An isolated sheet of W3MoS7Te (biaxially strained in plane by +2.4%) was studied in revTPSS, where its hole mass (harmonic mean over directions) equals 1.631 m_e.
ZrCu4P3 [R-3m] was studied in r²SCAN, where its formation energy equals -0.52 eV per atom.
Within r2SCAN+rVV10, Tl4HgSe3 [Ibam] is found to have a density of 9.12 g/cm³, an energy above competing phases of 20 meV/atom and a cohesive energy of 2.65 eV/atom.
WV3O8 [Cmmm] was studied in HSEsol, where its largest spin moment on one atom equals 1.432 μB.
Within r²SCAN, PaNiGa2 [Cmcm] is found to have a largest atomic moment of 0.41 μB, a magnetisation of 0.13 T, a size of the spin polarisation at Fermi level of 57 % and a lead of parallel spins over the best other order of 4 meV per magnetic atom.
Within r²SCAN, C15 ScFe2 is found to have a volume of 14.5 Å³ per atom. Experiment gives ScFe2 (Fd-3m) a volume of 14.53 Å³/atom (diffraction).
Within PBE, Os2Al3 [I4/mmm] is found to have a shear modulus of 116 GPa and a Young's modulus of 292 GPa.
Within r2SCAN+rVV10, K3Pt4Ge2 [P-62m] is found to have a volume of 25.8 Å³ per atom.
A sheet of HfZr2TiSe8 [P2/m] (1 layer) was studied in optB88-vdW, where its cleavage energy equals 0.39 J/m².
GaAs, doped with 10^16.4 cm⁻³ Zn, grown at 600 °C with anion share 0.2 and 10^−1 bar of hydrogen, annealed at 400 °C was studied in r2SCAN (remark: an upper limit), where its log10 of the compensating charge per cm³ equals 12.
delafossite LaCuO2 [R-3m] (at 8 GPa) was studied in r²SCAN, where its volume equals 16.9 Å³ per atom. As measured, LaCuO2 (R-3m) at ambient pressure has a volume of 18.10 Å³/atom (diffraction).
CsLi2SbS4 [I-42m] was studied in r2SCAN+rVV10, where its net magnetic moment equals 0.00 μB per atom.
tungsten oxytetrabromide [I4] was studied in r²SCAN, where its electronic permittivity equals 6.09.
Ba2CaNbO5(OH) [Cm] was studied in DD-r2SCANH with spin-orbit coupling, where its excess of the least direct gap over the band gap by DD-r2SCANH equals 0.00 eV.
Within r²SCAN, Li3Th2AgSi4 [C222] is found to have a volume of 18.6 Å³ per atom.
Within r²SCAN, Cs2InBi [Pbcm] is found to have a calculated band gap of 0.00 eV.